Computed values

crystal  space group  case  theory  remark  result  experimental value
SrAuSb  F-43m  -  DFT-PBEsol  -  Γ-point frequency of the computational cell's topmost phonon branch 154.4 1/cm  -
monoclinic GaBeCuSe3  #8  missing copper atom, under the most favorable growth conditions for the defect  r²SCAN with HSE06 band edges  further charges may be stable  ΔH_f (E_F = E_VBM + E_g/2) -0.53 eV  -
rhombohedral RhMo4  #166  -  DFT-PBEsol  -  (ρλ)_c 6.647 10⁻¹⁶ Ω m²; Poisson's ratio ν_H in the Hill approximation 0.338; polycrystalline longitudinal sound velocity 6.135 km/s; polycrystalline transverse sound velocity 3.035 km/s; Θ_D (elastic) 410.6 K  -
monoclinic Np2CrTl2S6  #12  -  r²SCAN+rVV10  -  EFG tensor eigenvalue V_zz for Tl -8.77 ×10²¹ V/m²; EFG tensor eigenvalue V_zz for Cr -1.01 ×10²¹ V/m²; size of the Cr NMR quadrupolar coupling C_Q 3.66 MHz; max. NQR freq. (Cr) 1.83 MHz  -
rhombohedral barium nickel vanadate  #148  at 600 kelvin  r²SCAN+U  -  median phonon MFP for thermal transport 7.8 nm; thermal-conductivity-weighted median phonon group velocity 2.6 km/s; median τ of heat-carrying phonons 3.0 ps  -
Fr4As2S5  Cm  -  r²SCAN+rVV10  -  hull distance 39 meV/atom; calculated density 4.65 g/cm^3; formation energy with SOC -0.960 eV atom⁻¹  -
Na(100)/Pb2ZrTiO6(110) [perovskite (100)]  -  -  r²SCAN+rVV10 with HSE06 band edges  this method failed a lab check: a barrier's change between two metals on one substrate  barrier height Φ_Bp 3.41 eV  -
VSn2  Fddd  (001) surface, ending in 2 Sn over Sn and 2 V  DFT-r2SCAN  -  workfunction 4.56 eV  -
Sc0.5Zr0.5Si  #63  configurationally random alloy  DFT-r2SCAN  -  formation energy -0.92 eV atom⁻¹  -
hexagonal TaLaGe3  #194  -  DFT-r2SCAN  -  atomic volume 20.7 A^3/atom  -
hexagonal Sn4Zr5  #193  -  DFT-r2SCAN  -  average QTAIM charge of Zr 1.12 e; average QTAIM charge of Sn -1.39 e  -
MgGeZnSe3  P3m1  -  DFT-HSE06  -  computed lowest direct band-gap energy E_dir 1.567 eV  -
orthorhombic Al3Nd2Ge4  #64  -  DFT-r2SCAN  -  real part of the dielectric function at 633 nm 1.3; imaginary part of the dielectric constant at a wavelength of 633 nm 35  -
La2AlSi2  Immm  on the lattice of Y2AlSi2  DFT-HSE06  -  density of electronic states g(E) within roughly 0.2 eV on either side of the Fermi level 0.650 states/eV per atom  -
monoclinic NbZr2ScC4  #10  -  DFT-r2SCAN  -  stiffness matrix element C46 8.3 GPa  -
triclinic Tm4B3C4  #2  -  DFT-r2SCAN  -  Fermi-level DOS projected onto Tm 5d orbitals (per eV per Tm atom) 0.20; Fermi-level DOS projected onto B 2p orbitals (per eV per B atom) 0.11; Fermi-level DOS projected onto C 2p orbitals (per eV per C atom) 0.13  -
rhombohedral Ca2PI  #160  -  DFT-HSE06  -  computed lowest direct band-gap energy E_dir 2.809 eV  -
trigonal InAg6Ba2  #164  -  DFT-r2SCAN  -  N(E_F) 0.42 per eV per atom  -
tetragonal potassium niobate  #99  -  DFT-r2SCAN  has imaginary modes; without LO-TO splitting  highest optical phonon frequency at Γ 618 1/cm  KNbO3 (orthorhombic perovskite, Amm2): highest zone-centre phonon 600 cm⁻¹ (ceramic, 300 K, Raman)
La2Mo2O7  I41/a  -  r²SCAN+U  -  F_vib including zero-point energy at 50 K 59 meV/atom; F_vib including zero-point energy at 100 K 57 meV/atom; F_vib including zero-point energy at 200 K 47 meV/atom; F_vib including zero-point energy at 298 K 29 meV/atom; F_vib including zero-point energy at 600 K -64 meV/atom; F_vib including zero-point energy at 1000 K -243 meV/atom  -
Co3Ga4  C2/m  -  DFT-r2SCAN  -  mean Bader atomic volume of cobalt 12.3 Å^3; mean Bader atomic volume of gallium 13.8 Å^3  -
RhSeF  P3m1  -  HSE06+SOC  -  intrinsic a-axis conductivity per unit relaxation time (σ_a/τ) at T = 900 K 0.00015 ×10¹⁸ per Ω m s; undoped conductivity σ along lattice vector c divided by scattering time τ at 900 K 0.00019 ×10¹⁸ per Ω m s  -
CaYPt4  F-43m  -  DFT-r2SCAN  -  unscreened free-carrier plasma energy ħω_p 4.74 eV; lowest-energy plasmon 11.93 eV; opaque-surface solar absorptance α_sol 39 %; T_vis of a 10 nm film 21 %; ⟨ε_2^inter⟩ (800–2500 nm) 38  -
C14H14CoN8O2  P21/c  -  r²SCAN+rVV10  -  CBM effective mass 5.70 m₀  -